Simulation summary

crystal	symmetry	system	method	remark	result	measured
tetragonal BaPdO2	P4/mmm	-	r2SCAN	-	volumetric mass density 7.20 g/cm³; E_coh per atom 4.71 eV per atom; density of states at the Fermi level 0.38 per eV per atom	-
In2Al3F15	P-6m2	-	r2SCAN	-	volume per atom 18.2 Å³ per atom	-
rock-salt NbC	-	pressurized to 7.5 GPa	MACE-MPA-0 (machine-learned potential)	-	volume per atom 11.2 Å³ per atom	NbC (Fm-3m) at ambient pressure: volume = 11.16 Å³/atom (diffraction)
tetragonal CoBeB	P4/nmm	-	PBE	-	volumetric mass density 5.71 g/cm³; energy above the lowest-energy combination of other phases 33 meV atom⁻¹; E_coh per atom 5.26 eV per atom; density of states at the Fermi level 0.27 per eV per atom	-
hexagonal Ti2CS	P63/mmc	-	PET-OMAD, quasi-harmonic to first order (on a structure that the potential relaxed and DFT didn't)	-	MLIP-predicted CLTE at T = 300 K, averaged over the three axes 7.4 10⁻⁶/K; MLIP-predicted mean CLTE, 300 K to 1000 K 8.8 10⁻⁶/K; linear thermal expansion coefficient along the a axis at 300 K from a machine-learning potential 5.4 10⁻⁶/K; linear thermal expansivity parallel to b at T = 300 K (machine-learned force field) 5.4 10⁻⁶/K; αc (300 K, MLIP) 11.5 10⁻⁶/K	linear thermal expansion coefficient = 9.3 10⁻⁶/K (polycrystal, 298 to 1473 K, dilatometry), linear thermal expansion coefficient = 8.6 10⁻⁶/K (powder, in the basal plane, 298 to 1073 K, high-temperature X-ray diffraction), linear thermal expansion coefficient = 8.7 10⁻⁶/K (211 MAX phase, along c, high-temperature diffraction)
tetragonal LiBiTe2	P4mm	-	r2SCAN+D4	-	volume per atom 30.8 Å³ per atom	-
anatase (TiO2)	-	pressurized to 4.5 GPa	Buckingham (force field)	-	lowest ω_opt(Γ) (< 0 if imaginary) 228.0 cm-1	-
cubic YMgRh4	F-43m	-	isotropic Eliashberg theory in PBEsol	-	superconducting transition temperature from isotropic Eliashberg theory 1.4 K	-
hexagonal GdGaAl	P63/mmc	-	r2SCAN	-	bulk modulus B0 69 GPa	-
tetragonal B2NAs	P-4m2	-	r2SCAN+rVV10	doubtful: the gap is so narrow that the bands may be crossed or inverted	computed band gap Eg 0.11 eV	-
monoclinic SbVSe4	P2/m	sheet, number of layers: 1	LDA	doubtful	cleavage energy 0.30 J/m2	-
tetragonal CuGaCl4	P-42c	-	HSE06	-	computed direct gap Eg^dir 3.83 eV; volumetric mass density 2.81 g/cm³; energy above the lowest-energy combination of other phases -43 meV atom⁻¹	-